Task: estimate the DFT-r2SCAN result for Ti3Ni2Si4 (C2/m).
Answer: states at the Fermi level 0.44 per eV per atom

Q: What does DFT-PBEsol give for Rb2CaMgSb2 (P-4m2, no. 115)?
A: The mean electron mass is 0.16 m_e.

Q: What does DFT-r2SCAN give for Hf4Al3 (P6/mmm, no. 191)?
A: The electron phonon coupling lambda is 0.20, the three lowest branches share of lambda is 21 %, the superconducting temperature is 0.00 K, the superconducting temperature anisotropic is 0.00 K, the Sommerfeld coefficient with phonon enhancement is 6.5 mJ/(K² mol of formula units) and the states of both spins at Fermi level is 0.33 per eV per atom.

Task: estimate the r²SCAN + spin-orbit coupling result for In2CrVO6 (R3, no. 146).
Answer: spin magnetisation 0.52 T

Task: estimate the DFT-r2SCAN result for CePm2PN5 (I4/mcm, no. 140) (remark: 4f levels left out).
Answer: energy above hull 3 meV/atom and density 7.47 g/cm³

Task: estimate the r²SCAN+U result for Cu7ZnO6 (C2/m, no. 12).
Answer: density 5.95 g/cm³

Q: What does DFT-HSE06 give for ZnCoRhO4 (P4122) (temperature: 300)?
A: The lattice thermal conductivity along c at 300 K by the Boltzmann equation in HSE06 is 50.28 W/(m K).

Task: estimate the DFT-r2SCAN result for a neutral tantalum vacancy in D022 TaPd3 (I4/mmm, no. 139) (Ta-rich).
Answer: defect formation energy 2.70 eV

Task: estimate the r²SCAN+D3(BJ) result for Sr2MgBr6 (C2/m, no. 12).
Answer: hole mass (harmonic mean over directions) 1.585 m_e, shear modulus (Hill average) 13.16 GPa, Young's modulus (Hill average) 33.72 GPa and Poisson's ratio (Hill average) 0.281

Q: What does r²SCAN + spin-orbit coupling give for p-type carriers in CsNdS2 (R-3m, no. 166)?
A: The Seebeck coefficient at 300 K (doping 1e+18 per cm³) is 536 μV/K, the Seebeck coefficient at 300 K (doping 1e+19 per cm³) is 343 μV/K, the Seebeck coefficient at 300 K (doping 1e+20 per cm³) is 179 μV/K and the Seebeck coefficient at 300 K (doping 1e+21 per cm³) is 92 μV/K.

Task: estimate the DFT-HSE06 result for As2Se3(10-11) surface (P-3m1, no. 164) (outermost layer As, subsurface 3 Se, from the bulk band edges).
Answer: surface electron affinity 4.26 eV

Task: estimate the DFT-r2SCAN result for NbNi12Si3 (P4/mmm, no. 123).
Answer: unscreened plasma energy of free electrons 2.12 eV, least unscreened plasma energy over polarisations 1.16 eV, lowest plasmon 19.24 eV, plasmonic quality −ε1/ε2 at 633 nm 0.27, sunlight absorbed by an opaque piece 36 % and daylight through a 10 nm film 17 %

Q: What does DFT-r2SCAN give for K2ZnNp3O12 (C2/m, no. 12)?
A: The net moment is 0.06 μB/atom.

Task: estimate the DFT-r2SCAN result for AlBC (P-6m2).
Answer: colour CIELAB (L*) 78, colour CIELAB (a*) 1, colour CIELAB (b*) -5 and colour CIELAB (C*) 5

Q: What does DFT-r2SCAN give for CaNiSn (P4/nmm)?
A: The energy of formation is -0.49 eV/atom.

Task: estimate the DFT-r2SCAN result for La3RhPt2In3 (P-62m).
Answer: states at the Fermi level 0.72 per eV per atom

Task: estimate the mBJ result for SrO3 (Aea2, no. 41).
Answer: hole mass (harmonic mean over directions) 2.916 m_e

Task: estimate the r²SCAN+rVV10 result for SbTeSe glass (atomic ratio Sb:Te:Se = 16:34:50) (remark: a learned potential made the glass; its conductivities tend to be high).
Answer: Cahill-Pohl minimum thermal conductivity at 300 K 0.24 W/(m K), Cahill-Pohl minimum thermal conductivity at high temperature 0.24 W/(m K), longitudinal speed of sound 2.15 km/s and transverse speed of sound 1.11 km/s

Q: What does DFT-r2SCAN give for Na2RhP2 (P4/mbm, no. 127)?
A: The plasma frequency is 3.55 eV, the rms Fermi velocity is 6.04 ×10⁵ m/s, the resistivity times mean free path is 24.0 ×10⁻¹⁶ Ω m², the lowest plasma frequency is 2.32 eV, the highest plasma frequency is 4.03 eV and the resistivity times mean free path along best axis is 19.0 ×10⁻¹⁶ Ω m².

Task: estimate the r²SCAN shifted to the HSE06 gap result for CsVO2(SO4) (Pbcm, no. 57).
Answer: onset of direct absorption at 1 per μm 3.57 eV, calculated onset above band gap 0.22 eV, onset of direct absorption at 10 per μm 3.97 eV, direct absorption at 589 nm 0.00 per μm and efficiency of an ideal solar cell 0.5 μm thick by direct absorption 0.9 %

Q: What does DFT-r2SCAN give for LaPt2AlSi (P4/nmm, no. 129)?
A: The electrons per atom (filled shells, Al 3p) is 2.2, the band centre from the Fermi level (filled shells, Al 3p) is -3.26 eV, the electrons per atom (filled shells, Si 3p) is 2.8 and the band centre from the Fermi level (filled shells, Si 3p) is -4.01 eV.

Q: What does PET-OMat-S (machine-learned potential) give for B4As3P (P-43m, no. 215)?
A: The energy of formation is -0.10 eV/atom.

Task: estimate the DFT-r2SCAN result for Sr2AgAl4Ge3 (P-4m2, no. 115).
Answer: unscreened plasma energy of free electrons 4.08 eV, least unscreened plasma energy over polarisations 1.34 eV, lowest plasmon 13.35 eV, sunlight absorbed by an opaque piece 40 %, daylight through a 10 nm film 23 % and width of hyperbolic range 0.66 eV

Q: What does mBEEF give for FeNi (Pmma, no. 51)?
A: The density of states within about 0.2 eV of the Fermi level is 0.637 states/eV per atom, the mean Fermi velocity is 4.022 10⁵ m/s, the spin polarisation near the Fermi level is -54.30 % and the largest spin moment on one atom is 2.894 μB.
In the lab, FeNi (alloy, Fm-3m) shows an ordered moment of 2.6 μB (for Fe, neutron diffuse scattering).

Task: estimate the DFT-r2SCAN result for NaLi4Pa3Se8 (R-3m, no. 166).
Answer: resistivity times mean free path along worst axis 124 ×10⁻¹⁶ Ω m² and spin polarisation of current 100 %

Q: What does r²SCAN+rVV10 give for TlSO2Br (Pmmn, no. 59)?
A: The hole density of states mass is 2.8 m_e, the effective density of valence states at 300 K is 1.2e+20 per cm³ and the distance to the next valence band is 0.00 eV.

Task: estimate the DFT-r2SCAN result for Ga2(HPO3)3·4H2O (P21).
Answer: bulk modulus 30 GPa

Q: What does DFT-r2SCAN give for CeNiZn (P-62m)?
A: The absorption of a small sphere in water (400 to 700 nm) is 13 μm²/μm³ and the absorption of a small sphere in water (700 to 1350 nm) is 4.4 μm²/μm³.

Q: What does DFT-r2SCAN give for ScIrSi3 (I4mm, no. 107) (remark: metallic, and in good metals electrons carry most of the heat)?
A: The bulk over shear modulus is 2.93, the longitudinal sound speed is 5.53 km/s, the transverse sound speed is 2.68 km/s, the mean sound speed is 3.01 km/s, the Debye temperature is 355 K and the minimum lattice thermal conductivity is 0.95 W/(m K).

Q: What does HSEsol give for TlBiCl6 (R-3m)?
A: The calculated smallest direct gap is 1.855 eV.

Q: What does r²SCAN+rVV10 give for a CoSi(100) (P213)/Ag3Sn(001) (Pmmn) stack, coincidence cell 2?
A: The work of separation is 1.99 J/m², the shortest distance across is 2.47 Å and the contact potential is 0.205 eV.

Q: What does r²SCAN with HSE06 band edges give for a boron substitutional on silicon in RbAlSiO4 (Pna21, no. 33) (remark: further charges may be stable)?
A: The transition level above valence band (0/-1) is 2.80 eV and the transition level below conduction band (0/-1) is 3.45 eV.